We ran DFT (PBE) on a (001) slab of CuNi<sub>3</sub>Pt<sub>2</sub> (~12 Å thick ({101} of the parent tetragonal lattice), outermost Ni replaced by Ir) and found that its work function is 5.4 eV.

When BaMn3O4 [Fm-3m] is calculated with DFT (r2SCAN), the largest atomic moment is 2.64 μB, the magnetisation is 0.98 T, the size of the spin polarisation at Fermi level is 16 % and the lead of parallel spins over the best other order is 32 meV per magnetic atom.

When hexagonal NbVC<sub>2</sub> [#187] is calculated with DFT (r2SCAN), the lowest optical phonon at the zone centre (negative if imaginary) is 280.2 cm⁻¹, the resistivity from phonons at 300 K (in the basal plane) is 39.43 μΩ cm, the resistivity from phonons at 300 K (along c) is 15.34 μΩ cm, the electron-phonon coupling constant λ is 1.614 and the electrons' mean free path at 300 K is 3.993 nm.

When SnTa2Se4 [R-3m] is calculated with anisotropic Eliashberg theory in PBEsol, the superconducting temperature by anisotropic Eliashberg theory is 7.3 K.

When cubic Zr<sub>3</sub>YAs<sub>4</sub> [#221] is calculated with the learned potential PET-MAD, at its own relaxed structure and not DFT's, the volume in a learned potential, at its own relaxed structure is 21.33 Å³ per atom, the formation energy in a learned potential, at its own relaxed structures is -1.392 eV per atom and the energy above rivals in a learned potential, at its own relaxed structures is 67 meV per atom.

We ran PET-OMat-S (machine-learned potential) on monoclinic PtPdTe<sub>2</sub>Se<sub>2</sub> [#10] and found that its formation energy is -0.3 eV per atom.

We ran DFT (r2SCAN) on cubic NbW [#221] and found that its formation energy is 0.0 eV per atom.

When MnSeTe [P21/c] is calculated with PET-OMat-S (machine-learned potential), the lowest optical phonon at the zone centre (negative if imaginary) is -213.3 cm⁻¹.

When a neutral Si vacancy (site 7 of 10) in GeSi5 [P3m1] (36-atom cell) is calculated with DFT (PBEsol) (remark: doubtful), the net spin moment of the cell is 0.222 μB and the largest spin moment on one atom is 0.035 μB.

We ran DFT (r2SCAN) on LiPd2Pb [Fm-3m] and found that its calculated band gap is 0.0 eV.

When Ba [Im-3m] is calculated with DFT (r2SCAN), the density is 3.51 g/cm³. When it is measured, the density is 3.59 g/cm³ (bcc, 293 K, X-ray diffraction).

We ran r2SCANh on Nowotny–Juza lithium zinc arsenide and found that its calculated band gap is 1.7 eV. In experiments on LiZnAs (F-43m), the band gap is 1.51 eV (300 K, optical absorption edge).